Palladium has an electron affinity of 0.56 eV.

In the gas phase, silver has an electron affinity of 1.30 eV as a free atom.